Simulation summary

Q: What does r2SCAN give for monoclinic BiRuS (space group No. 14) (temp. 600 K)?
A: The phonon frequency below which 50% of the heat is carried for a grain size of 100 nm is 59 1/cm and the phonon frequency below which 90% of the heat is carried for a grain size of 100 nm is 106 1/cm.

Q: What does HSE06 give for orthorhombic Gd2TiO5 (space group No. 62)?
A: The computed direct gap E_g^dir is 5.25 eV and the computed band gap including spin-orbit coupling is 5.13 eV.

Q: What does r2SCAN+U give for orthorhombic Sc3WO7 (space group No. 20)?
A: The ΔE_f is -3.31 eV/atom.

Task: estimate the r2SCAN result for a Va_Cd-As_Te pair in zinc-blende CdTe (space group No. 216) (remark: the host may rearrange around As_Te–v_Cd(0); As_Te–v_Cd can rearrange into a lower defect).
Answer: metastable ε(+/0) − E_v 0.35 eV

Q: What does PBEsol give for LiLa2RuO6 (space group P21/c) (remark: doubtful: the gap is so narrow that the bands may be inverted)?
A: The harmonic mean of the directional hole effective masses is 2.122 mₑ.

Q: What does OFR2 give for rhombohedral CsTmO2 (space group No. 166)?
A: The N(E) within ~0.4 eV of E_F is 0.781 states/eV per atom, the DOS spin polarization near E_F is -99.95 % and the max. atomic spin moment m_s is 1.816 μB.

Task: estimate the HSE06+SOC result for n-type conduction in monoclinic Ag3HfF7 (space group No. 8).
Answer: Seebeck coefficient (1e+18 cm⁻³ doping, 300 K) -441 μV/K, Seebeck coefficient (1e+19 cm⁻³ doping, 300 K) -248 μV/K, Seebeck coefficient (1e+20 cm⁻³ doping, 300 K) -88 μV/K and Seebeck coefficient (1e+21 cm⁻³ doping, 300 K) -21 μV/K

Q: What does r2SCAN give for tetragonal Hf4GaSb (space group No. 124)?
A: The electronic DOS at the Fermi energy is 0.39 per eV per atom.

Task: estimate the r2SCAN+SOC result for monoclinic NbFe2Ni8 (space group No. 12).
Answer: Nb orbital moment for magnetization along the b axis -0.007 μB

Q: What does r2SCAN give for Heusler Pd2MnGe?
A: The ΔE_f is -0.42 eV/atom.

Task: estimate the PBEsol result for tetragonal MgHfPt2Sb2 (space group No. 122).
Answer: ΔE_f -0.85 eV/atom

Q: What does r2SCAN give for tetragonal YNi2B2C (space group No. 139)?
A: The a-axis thermal pressure coefficient at 300 K is 5.1 MPa/K, the ∂P_b/∂T at constant strain at 300 K is 5.1 MPa/K and the c-axis thermal pressure coefficient at 300 K is 3.1 MPa/K.

Q: What does r2SCAN+rVV10 give for orthorhombic Ca5Si2Bi2 (space group No. 64)?
A: The V_zz(Si) is -1.02 ×10²¹ V/m², the η of the EFG at Si is 0.72, the V_zz(Bi) is 20.6 ×10²¹ V/m², the η of the EFG at Bi is 0.11, the modulus of the bismuth nuclear quadrupole coupling e²Qq/h is 210 MHz and the highest Bi NQR frequency is 35.0 MHz.

Measurements on GaS (P63/mmc) find a volume of 21.57 Å³/atom (diffraction).
Task: estimate the PET-MAD-S 1.6+D3(BJ) (machine-learned potential) result for monoclinic GaS (space group No. 12).
Answer: volume 21.6 A^3/atom

Task: estimate the HSE06+SOC result for In0.5Ga0.5As0.75P0.25/InAs0.0625P0.9375 (substrate: InP(110)).
Answer: conduction band offset E_c(InAs0.0625P0.9375) − E_c(In0.5Ga0.5As0.75P0.25) 0.196 eV, valence band offset E_v(In0.5Ga0.5As0.75P0.25) − E_v(InAs0.0625P0.9375) 0.338 eV, computed band gap E_g of In0.5Ga0.5As0.75P0.25 0.780 eV and computed band gap E_g of InAs0.0625P0.9375 1.313 eV

Q: What does HSE06 give for trigonal BiCr(PO4)2 (space group No. 164)?
A: The electronic dielectric constant is 3.66, the real part of the refractive index is 1.91, the double refraction is 0.004, the below-gap reflectance is 0.098 and the clamped-ion polarisability is 16.6 Å³ per formula unit.

Task: estimate the r2SCAN result for orthorhombic LaMg4Pd2 (space group No. 65).
Answer: lanthanum 5d occupation number per atom 2.2, mean energy of the filled lanthanum 5d states measured from the Fermi level -2.09 eV, lanthanum 4f occupation number per atom 0.1, mean energy of the filled lanthanum 4f states measured from the Fermi level -1.86 eV, palladium 4d occupation number per atom 9.5 and mean energy of the filled palladium 4d states measured from the Fermi level -3.22 eV

Task: estimate the r2SCAN result for orthorhombic YRuIn4 (space group No. 51).
Answer: indium 5p occupation number per atom 2.1 and mean energy of the filled indium 5p states measured from the Fermi level -3.19 eV

Task: estimate the HSE06+SOC result for holes in Sr3Ta2O8 (space group C2/c) (remark: The holes are so heavy that they may hop rather than move in bands, which the calculation assumes).
Answer: Seebeck coefficient (1e+18 cm⁻³ doping, 300 K) 750 μV/K, Seebeck coefficient (1e+19 cm⁻³ doping, 300 K) 552 μV/K, Seebeck coefficient (1e+20 cm⁻³ doping, 300 K) 353 μV/K and Seebeck coefficient (1e+21 cm⁻³ doping, 300 K) 149 μV/K

Task: estimate the r2SCAN result for orthorhombic Ti3PtO (space group No. 63).
Answer: electronic DOS at the Fermi energy 0.70 per eV per atom

Task: estimate the r2SCAN result for orthorhombic V4Ru3Ir (space group No. 47).
Answer: Curie point 575 K, mean-field ordering temperature 681 K, θ_CW 680 K and spin-wave bandwidth 703 meV

Q: What does r2SCAN give for tetragonal BaCu2Ga2 (space group No. 139)?
A: The net magnetization is 0.00 μB per atom.

Task: estimate the r2SCAN result for VPd2Au6 (space group C2/m).
Answer: elastic constant C46 -0.3 GPa

Q: What does LDA give for V3Ir5 (space group Amm2)?
A: The N(E) within ~0.2 eV of E_F is 0.808 states/eV per atom.